DFT results

[r2SCAN] La2Ru2Ge in C2/c: energy above hull = 47 meV/atom, cohesive energy = 5.36 eV/atom, states at Fermi level = 0.35 per eV per atom, unenhanced Sommerfeld coefficient = 4.15 mJ/(mol K²), density = 8.39 g/cm³
[r2SCAN] HfCoCuIn in F-43m: energy above hull = 39 meV/atom, cohesive energy = 4.57 eV/atom, states at Fermi level = 0.32 per eV per atom, unenhanced Sommerfeld coefficient = 3.00 mJ/(mol K²), density = 10.95 g/cm³, formation energy with spin-orbit coupling = -0.221 eV/atom
[PBEsol with the coupling to phonons] rocksalt ScS in Fm-3m: Sommerfeld coefficient γ = 4.05 mJ/(mol K²) [experimental value: Sommerfeld coefficient = 5.16 mJ/(mol K²) (below 9 K, from the specific heat, on a polycrystal)]
[r2SCAN] Ca2FeNi3P4 in P-4m2: energy above hull = 39 meV/atom, cohesive energy = 4.48 eV/atom, states at Fermi level = 0.43 per eV per atom, unenhanced Sommerfeld coefficient = 10.1 mJ/(mol K²), density = 4.97 g/cm³
[r2SCAN] La2Cu5Au5 in Pmmm: energy above hull = 78 meV/atom, cohesive energy = 4.10 eV/atom, states at Fermi level = 0.48 per eV per atom, unenhanced Sommerfeld coefficient = 13.6 mJ/(mol K²), density = 11.88 g/cm³, formation energy with spin-orbit coupling = -0.418 eV/atom
[r2SCAN+rVV10] Cs3PaNp2Te6 in C2/m: cohesive energy = 4.18 eV/atom, states at Fermi level = 0.50 per eV per atom, unenhanced Sommerfeld coefficient = 14.0 mJ/(mol K²), density = 6.38 g/cm³, formation energy with spin-orbit coupling = -1.302 eV/atom
[r2SCAN] Np(P2S6)2 in I41/a: isochoric heat capacity (50 K) = 104 J/(mol K), isochoric heat capacity (100 K) = 199 J/(mol K), isochoric heat capacity (200 K) = 306 J/(mol K), isochoric heat capacity (298 K) = 355 J/(mol K), isochoric heat capacity (600 K) = 403 J/(mol K), isochoric heat capacity (1000 K) = 416 J/(mol K)
[r2SCAN] Au4Ga3Sn3 in P3m1: energy above hull = 15 meV/atom, cohesive energy = 3.36 eV/atom, states at Fermi level = 0.33 per eV per atom, unenhanced Sommerfeld coefficient = 7.9 mJ/(mol K²), density = 10.46 g/cm³, formation energy with spin-orbit coupling = -0.178 eV/atom
[r2SCAN+U] Mg2NiO4 in Imma: isochoric heat capacity (50 K) = 6.3 J/(mol K), isochoric heat capacity (100 K) = 29.4 J/(mol K), isochoric heat capacity (200 K) = 86.8 J/(mol K), isochoric heat capacity (298 K) = 121.8 J/(mol K), isochoric heat capacity (600 K) = 158.2 J/(mol K), isochoric heat capacity (1000 K) = 168.7 J/(mol K)
[r2SCAN] Ti2PdCuGa2 in P-6m2: energy above hull = 16 meV/atom, cohesive energy = 4.35 eV/atom, states at Fermi level = 0.41 per eV per atom, unenhanced Sommerfeld coefficient = 5.82 mJ/(mol K²), density = 7.51 g/cm³
[r2SCAN] Ca2Pt5Ga4 in Fmmm: energy above hull = 38 meV/atom, cohesive energy = 4.90 eV/atom, states at Fermi level = 0.28 per eV per atom, unenhanced Sommerfeld coefficient = 7.2 mJ/(mol K²), density = 10.71 g/cm³, formation energy with spin-orbit coupling = -0.880 eV/atom
[r2SCAN] Cu2GaBSe4 in I-4: vibrational entropy (50 K) = 28.8 J/(mol K), vibrational entropy (100 K) = 87.2 J/(mol K), vibrational entropy (200 K) = 184.8 J/(mol K), vibrational entropy (298 K) = 253.6 J/(mol K), vibrational entropy (600 K) = 384.8 J/(mol K), vibrational entropy (1000 K) = 484.8 J/(mol K)
[a learned potential, harmonic, at constant volume, without any electrons' part, on a structure that the potential relaxed and DFT didn't] Ba2Nd7P6 in R-3m, element: Ba: harmonic heat capacity at 298 K by a learned potential = 352 J/(mol K)
[r2SCAN] Cu3SeCl2 in Cc: energy above hull = 50 meV/atom, cohesive energy = 3.24 eV/atom, states at Fermi level = 0.61 per eV per atom, unenhanced Sommerfeld coefficient = 8.64 mJ/(mol K²), density = 4.72 g/cm³
[r2SCAN] Y4Au5In in P4/mmm: energy above hull = 110 meV/atom, cohesive energy = 4.41 eV/atom, states at Fermi level = 0.55 per eV per atom, unenhanced Sommerfeld coefficient = 12.9 mJ/(mol K²), density = 10.72 g/cm³, formation energy with spin-orbit coupling = -0.831 eV/atom
[PBEsol+DMFT] 1T-VTe2, -4.5% isotropic strain within the (0001) plane: electronic heat capacity coefficient γ = 16.548 mJ/(mol K²)
[r2SCAN] Mn2CrSe3S in Cm: energy above hull = 41 meV/atom, cohesive energy = 3.80 eV/atom, states at Fermi level = 0.25 per eV per atom, unenhanced Sommerfeld coefficient = 4.13 mJ/(mol K²), density = 5.16 g/cm³
[r2SCAN] Zr4C2SbP in P-6m2: energy above hull = 72 meV/atom, cohesive energy = 6.56 eV/atom, states at Fermi level = 0.54 per eV per atom, unenhanced Sommerfeld coefficient = 10.16 mJ/(mol K²), density = 6.65 g/cm³, formation energy with spin-orbit coupling = -1.075 eV/atom
[PBEsol+DMFT] CaCo2Si2N in I4/mmm, (100) surface, 3.7 Å film: electronic heat capacity coefficient γ = 26.352 mJ/(mol K²)
[r2SCAN, quasi-harmonic to first order, at constant pressure, with the electrons' part, if any] Sc6RhN4 in I4/mmm: heat capacity at constant pressure at 300 K by r2SCAN = 227 J/(mol K)
[a learned potential, harmonic, at constant volume, without any electrons' part, on a structure that the potential relaxed and DFT didn't] BaPtPb3 in I4mm, element: Ba: harmonic heat capacity at 298 K by a learned potential = 123.0 J/(mol K)
[PBEsol+DMFT] cubic perovskite BaMoO3, +1.2% isotropic strain within the (001) plane: electronic heat capacity coefficient γ = 8.830 mJ/(mol K²)
[r2SCAN] La3Pd2PtIn3 in P-62m: energy above hull = 24 meV/atom, cohesive energy = 4.60 eV/atom, states at Fermi level = 0.90 per eV per atom, unenhanced Sommerfeld coefficient = 18.99 mJ/(mol K²), density = 8.93 g/cm³, formation energy with spin-orbit coupling = -0.940 eV/atom
[r2SCAN] HfNbMo2 in P4/mmm: energy above hull = 94 meV/atom, cohesive energy = 6.06 eV/atom, states at Fermi level = 1.12 per eV per atom, unenhanced Sommerfeld coefficient = 10.56 mJ/(mol K²), density = 11.06 g/cm³, formation energy with spin-orbit coupling = -0.050 eV/atom